Computed values

| crystal | space group | case | method | result | experiment |
|---|---|---|---|---|---|
| BiSF | P3m1 | sheet, number of layers: 2 | r2SCAN+D3(BJ) | cleavage energy 0.5 J/m² | - |
| wurtz-stannite Li<sub>2</sub>CdGeO<sub>4</sub> | - | - | r2SCAN+rVV10 | energy of formation -2.0 eV per atom | - |
| Nb<sub>2</sub>IrAl<sub>5</sub> | C2/m | - | r²SCAN | mean distance from the Nb site to its 12 nearest neighbours 2.818 Å | - |
| orthorhombic Fe<sub>3</sub>B (100) surface | - | Fe termination above B | r²SCAN | moment within spheres of topmost atoms (Fe) 2.86 μB | - |
| Sr2SnGeTe5 | Cmc21 | - | HSE06 | theoretical band gap with spin-orbit coupling 0.00 eV | - |
| CsCuIBr<sub>6</sub> | P1 | - | HSE06 | theoretical least direct gap 2.07 eV; theoretical band gap with spin-orbit coupling 1.97 eV | - |
| KCO<sub>2</sub>H | Cmcm | biaxial ε<sub>∥</sub> = -2%, (100) plane | HSE06+BSE | binding energy of the lowest direct exciton 3.717 eV; energy of the lowest bright exciton 5.278 eV | - |
| HfNBr/PtSeS heterobilayer | - | - | r2SCAN+rVV10 with HSE06 band edges | electron barrier from the lower sheet into the upper 0.573 eV | - |
| schafarzikite (FeSb<sub>2</sub>O<sub>4</sub>) | - | - | r2SCAN0 | volume 16 Å³ per atom | volume 15.60 Å³/atom (diffraction) |
| C<sub>14</sub>H<sub>16</sub>F<sub>3</sub>NO<sub>2</sub> | P-1 | - | r2SCAN+rVV10 | energy above hull 210 meV/atom; cohesive energy 4.79 eV/atom; density 1.51 g/cm³ | - |
| NbV<sub>4</sub>W<sub>5</sub> | P4/mmm | - | r²SCAN | mean Bader basin volume (Nb) 13.9 Å³; mean Bader basin volume (V) 10.2 Å³; mean Bader basin volume (W) 18.8 Å³ | - |
| TiCo<sub>4</sub>Ga<sub>5</sub> | P4/mmm | - | r²SCAN | electrons per atom (filled shells, Ti 3d) 3.0; band centre from the Fermi level (filled shells, Ti 3d) -1.46 eV; electrons per atom (filled shells, Co 3d) 8.0; band centre from the Fermi level (filled shells, Co 3d) -1.79 eV; electrons per atom (filled shells, Ga 4s) 1.0; band centre from the Fermi level (filled shells, Ga 4s) -7.59 eV | - |